| compound | space group | system | observed | functional | remark | highest optical phonon frequency at Γ [cm^-1] |
|---|---|---|---|---|---|---|
| HfCrSi2C4 | P3m1 | - | - | HISS | without LO-TO splitting | 905 |
| ZnN₆ | C2 | - | - | HISS+SOC | without LO-TO splitting | 2371 |
| SnGe₂As₃ | C2/m | - | - | r²SCAN+rVV10 | without LO-TO splitting | 286 |
| rock-salt BaO | Fm-3m | - | highest zone-centre phonon = 146 cm⁻¹ (infrared TO mode) | BEEF-vdW | without LO-TO splitting | 94 |
| SnGe₅S₂Te₄ | Cm | -1% uniaxial strain along [100] | - | r2SCAN | without LO-TO splitting | 222 |
| TlGe₂Sb | I4̄2d | - | - | r2SCAN | without LO-TO splitting | 204 |
| Ca₂SrCl₆ | P6̄2m | on the lattice of Ca2SrBr6 | - | MACE-MPA-0+D3(BJ) (machine-learned potential) | without LO-TO splitting | 190 |
| Mg₂Hg₂ZnS₅ | I4̄m2 | - | - | MACE-MPA-0 (machine-learned potential) | without LO-TO splitting | 349 |
| Sc₂Ni₂Sn | Cmmm | - | - | HSE06 | without LO-TO splitting | 225 |
| PbBrF | P4/nmm | - | - | r2SCAN | without LO-TO splitting | 272 |
| KCuCl₂ | I4̄2d | - | - | r²SCAN+D4 | without LO-TO splitting | 267 |
| half-Heusler LiAlSn | F4̄3m | - | - | AM05 | without LO-TO splitting | 306 |
| TiNi7 | P-6m2 | - | - | EAM (force field) | without LO-TO splitting | 368 |
| PbTi₃O₇ | Cm | - | - | HSE06 | without LO-TO splitting | 952 |
| In6P4AsSb | P3m1 | - | - | PET-MAD-S 1.6 (machine-learned potential) | without LO-TO splitting | 327 |
| Co₃NiCu₈ | P3̄m1 | - | - | r2SCAN | without LO-TO splitting | 274 |
| Fe₂RuZn₃ | P4/mmm | - | - | r2SCAN | without LO-TO splitting | 253 |
| Ti₂GaAl₃ | R3̄m | - | - | r2SCAN | without LO-TO splitting | 546 |
| MgGaF5 | C2/c | - | - | r²SCAN0 | without LO-TO splitting | 714 |
| Ba₃HfRu₂O₉ | P6₃/mmc | - | - | r2SCAN | has imaginary modes; without LO-TO splitting | 791 |
| Sc₅IrGa₂ | I4/mmm | - | - | MACE-MPA-0 (machine-learned potential) | without LO-TO splitting | 232 |
| ScCo3B2 | P6/mmm | - | - | vdW-DF2 | without LO-TO splitting | 597 |
| KZn₂BO₃Cl₂ | R32 | - | - | r2SCAN | without LO-TO splitting | 1269 |
| Rb2MoI4Br2 | I4/mmm | - | - | r2SCAN | without LO-TO splitting | 238 |